Simulation summary

Calculations on MgMnTeO6 (space group P312) (at 2 GPa) with PBEsol (remark: not the ground state) yield a hole mass (harmonic mean over directions) of 2.920 m_e, a largest spin moment on one atom of 2.638 μB, a magnetocrystalline anisotropy (positive for an easy axis) of 0.014 meV/atom, a magnetocrystalline anisotropy per volume (positive for an easy axis) of 0.216 MJ/m³ and an orbital moment of the most magnetic element of -0.020 μB.
With r2SCAN+U, we obtain for orthorhombic perovskite CoDyO3 (for T = 300 K) a lattice thermal conductivity within one 100 nm grain (a) of 6.2 W/(m K), a lattice thermal conductivity within one 100 nm grain (b) of 6.0 W/(m K) and a lattice thermal conductivity within one 100 nm grain (c) of 5.6 W/(m K).
Calculations on CdCoNiIn (space group F-43m) with LDA (remark: not the ground state) yield a volume of 14.0 Å³/atom.
Calculations on CeIrIn5 (space group P4/mmm) with r2SCAN yield an electrons per atom (filled shells, In 5s) of 1.1, a band centre from the Fermi level (filled shells, In 5s) of -5.74 eV, an electrons per atom (filled shells, In 5p) of 1.9 and a band centre from the Fermi level (filled shells, In 5p) of -3.19 eV.
With r2SCAN+U+rVV10 shifted to the HSE06 gap, we obtain for Rb2KVI6 (space group R-3) a theoretical onset above band gap of 0.05 eV, an onset of direct absorption at 10 per μm of 3.29 eV, a direct absorption at 589 nm of 2.9 per μm and an efficiency of an ideal solar cell 0.5 μm thick by direct absorption of 20.7 %.
Calculations on Pt6NiCr2 (space group Fmmm, No. 69) with r2SCAN yield a nearest neighbours (Cr–Pt) of 2.64 Å and a nearest neighbours (Ni–Pt) of 2.64 Å.
Calculations on TiRuW2N4 (space group Pmm2) with MACE-MPA-0 (machine-learned potential) yield a lowest optical phonon at the zone centre (negative if imaginary) of 46.20 cm⁻¹.
With PBEsol, we obtain for chalcopyrite AlCuSe2 (under uniaxial strain of +1% in the [001] direction) a volume of 21.4 Å³/atom. Experiment gives unstrained AlCuSe2 (I-42d) a volume of 21.54 Å³/atom (diffraction).